tetragonal KN3 [I4/mcm] by DFT-r2SCAN -> E$_{form}$ -0.20 eV per atom [experiment: formation enthalpy = -0.33 kcal/mol, or -0.00358 eV/atom]
tetragonal Ta$_3$Ir$_{13}$ [P4/mmm, tetragonal] by DFT-PBE -> E$_{form}$ -0.48 eV per atom
orthorhombic HoMnC$_2$ [Amm2, orthorhombic] by DFT-r2SCAN -> E$_{form}$ -0.38 eV per atom
rhombohedral NaRhS$_2$ [R$\bar{3}$m, rhombohedral] by r2SCAN+rVV10 -> E$_{form}$ -0.95 eV per atom
monoclinic HfCl$_2$F$_2$ [P2/c, monoclinic] by rev-vdW-DF2 -> E$_{form}$ -2.86 eV per atom
trigonal Cs$_3$Gd$_2$Cl$_9$ [P$\bar{3}$m1, trigonal] by r2SCAN+rVV10 -> E$_{form}$ -2.58 eV per atom
NbIr2Al [P4/mmm] by DFT-PBEsol -> E$_{form}$ -0.81 eV per atom
LiBO2 [Cmc21] by DFT-r2SCAN -> E$_{form}$ -2.53 eV per atom [experiment: LiBO2 (monoclinic, P21/c): formation enthalpy = -1018 kJ/mol]
cubic Ti$_3$InN$_4$ [Pm$\bar{3}$m, cubic] by DFT-PBE (remark: doubtful: it includes the strain energy of another functional's geometry) -> E$_{form}$ -0.96 eV per atom
TiP2Se3S3 [P1] by DFT-r2SCAN -> E$_{form}$ -0.60 eV per atom
Ta2CoNi [Pmmm] by DFT-r2SCAN -> E$_{form}$ -0.06 eV per atom
4H-germanium [P6$_3$/mmc, hexagonal] by r2SCAN+rVV10 -> E$_{form}$ 0.01 eV per atom
rhombohedral barium hexafluoropalladate(IV) [R$\bar{3}$, rhombohedral] by DFT-r2SCAN -> E$_{form}$ -2.62 eV per atom
tetragonal Cs$_4$SbCl [P4/mmm, tetragonal] by r2SCAN+rVV10 -> E$_{form}$ -1.08 eV per atom
Ga2CS [P63/mmc] by DFT-PBE (remark: doubtful: it includes the strain energy of another functional's geometry) -> E$_{form}$ 0.33 eV per atom
BiI2Cl [Immm] by r2SCAN+rVV10 -> E$_{form}$ -0.71 eV per atom
tetragonal ThMnPO [P4/nmm, tetragonal] by r2SCAN+rVV10 -> E$_{form}$ -2.25 eV per atom
monoclinic La$_2$TiO$_3$S$_2$ [Cm, monoclinic] by DFT-r2SCAN -> E$_{form}$ -2.98 eV per atom
LuOCl [P4/nmm] by r2SCAN+rVV10 -> E$_{form}$ -3.41 eV per atom [experiment: LuOCl (R-3m): formation enthalpy = -976.9 kJ/mol (powder, average of published experimental values)]
monoclinic Rb$_2$Hg$_3$Se$_4$ [Cm, monoclinic] by r2SCAN+rVV10 -> E$_{form}$ -0.69 eV per atom
Sr2Mg2Hg [Immm] by DFT-r2SCAN -> E$_{form}$ -0.22 eV per atom
NaHgP [P63mc] by PET-OMAD-S (machine-learned potential) -> E$_{form}$ -0.19 eV per atom
YPd2Sn [Fm-3m] by DFT-r2SCAN -> E$_{form}$ -0.89 eV per atom
triclinic Mo$_3$O$_3$Cl$_{11}$ [P1, triclinic] by r2SCAN+U+rVV10 -> E$_{form}$ -1.07 eV per atom